orthorhombic Pt2Ta (Cmcm) / r²SCAN / superconducting gap 0.034 meV / London penetration depth 54 nm / coherence length 2500 nm / Sommerfeld coefficient with phonon enhancement 3.5 mJ/(K² mol of formula units) / states of both spins at Fermi level 0.35 per eV per atom / plasma energy 4.4 eV
monoclinic CoLa2O6Sr (P21) / r²SCAN+U (remark: the magnetic order is undecided) / net moment 0.0 μB/atom
monoclinic BiGa2Sr (P21/m) / r²SCAN+rVV10 / plasma frequency 3.93 eV / rms Fermi velocity 6.16 ×10⁵ m/s / resistivity times mean free path 21.2 ×10⁻¹⁶ Ω m² / lowest plasma frequency 3.11 eV / highest plasma frequency 4.40 eV / resistivity times mean free path along best axis 17.7 ×10⁻¹⁶ Ω m²
cubic sodium niobate / r²SCAN+D3(BJ) (remark: doubtful) / mean electron mass 0.42 m_e
gamma-CuI (F-43m), (211) surface / r²SCAN+rVV10 / surface energy 0.3 J/m2
triclinic sodium dichromate (Na2Cr2O7) (P-1) / r²SCAN with spin–orbit coupling / valence spin splitting 0.00 meV / valence spin splitting coefficient α 0.00 eV Å / conduction spin splitting 0.00 meV / conduction spin splitting coefficient α 0.00 eV Å
(001) orthorhombic Te4Tl2Zn3 surface (Ibam) / r²SCAN+rVV10 (remark: may be polar) / surface energy 0.6 J/m2
cubic Pb3Y (Pm-3m) / r²SCAN / interband ε2 (0.5 eV) 54 / interband ε2 (0.75 eV) 43 / interband ε2 (1 eV) 46 / interband ε2 (1.25 eV) 43 / interband ε2 (1.5 eV) 35 / interband ε2 (2 eV) 20
Rb2As3 (Fmmm) / r²SCAN / net moment 0.0 μB/atom
orthorhombic GeRhTe (Pbca) / r²SCAN / density 8.45 g/cm³ / energy above competing phases -51 meV/atom / cohesive energy 4.38 eV/atom
MgCo2SbO6 (R3), at 300 K / r²SCAN+U / cubic forces at classical thermal displacements percent of harmonic 14 / four phonon percent of heat carrying phonons scattering 3 / tunnelling percent of conductivity 1
Co3MnO8 (P63mc) / HSE06 / sizes of the largest moments within atomic spheres (Mn) 2.66 μB / sizes of the largest moments within atomic spheres (Co) 0.91 μB / sizes of the largest moments within atomic spheres (O) 0.12 μB
monoclinic BiO4Sm (C2/c) / r²SCAN shifted to the HSE06 gap (remark: 4f levels left out) / computed onset above band gap 0.15 eV / onset of direct absorption at 10 per μm 3.11 eV / direct absorption at 589 nm 0.00 per μm / efficiency of an ideal solar cell 0.5 μm thick by direct absorption 13.1 %
cubic AuInPd2 (Fm-3m) / r²SCAN / permittivity at 633 nm (ε1) -6.6 / permittivity at 633 nm (ε2) 9.9
orthorhombic AlBa3HO4 (Pnma) / r²SCAN / static permittivity 16
trigonal Al2CaMgZn2 (P-3m1) / PBEsol / density of states within about 0.4 eV of the Fermi level 0.395 states/eV per atom
orthorhombic Cu2S4SrTi (I222) / HSE06 / electronic permittivity 6.65 / refractive index 2.58 / birefringence 0.106 / reflectance below the gap 0.195 / electronic polarisability 26.5 Å³ per formula unit
tetragonal BCu2InS4 (I-4) / r²SCAN / refractive indices for light polarised (across c) 2.772 / refractive indices for light polarised (along c) 2.793
zircon (ZrSiO4), P–H defect pair (P_Si–H_i) / HSE06 / binding energy (positive if they attract) (Fermi level at the valence band's top) -0.34 eV / binding energy (positive if they attract) (Fermi level at mid-gap) -0.34 eV / binding energy (positive if they attract) (between neutral defects) 2.89 eV
alpha-germanium selenide (Pnma) / LDA / computed widest gap near the Fermi level 0.797 eV / computed gap between filled and empty levels 0.797 eV; vs measured: band gap = 1.0 eV (single crystal, optical absorption)
scandium aluminate perovskite (Pnma), gap: G0W0, wavelength: 193, thickness: 500 / r²SCAN with independent particles and G0W0's gap, at long wavelengths / long-wave refractive index by independent particles 1.88 / long-wave birefringence by independent particles 0.041
hexagonal GaRuY (P-6m2), neutral Ru vacancy (V_Ru), 36-atom cell, μ_i = μ_i(pure element) / SOGGA (remark: doubtful: it includes the strain energy of another functional's geometry) / defect formation energy 0.9 eV
orthorhombic Rh5W (Amm2) / r²SCAN / interband ε2 (3 eV) 26 / interband ε2 (5 eV) 8.6
SrNiPdSi (P-6m2) / r²SCAN / energy of formation -0.6 eV/atom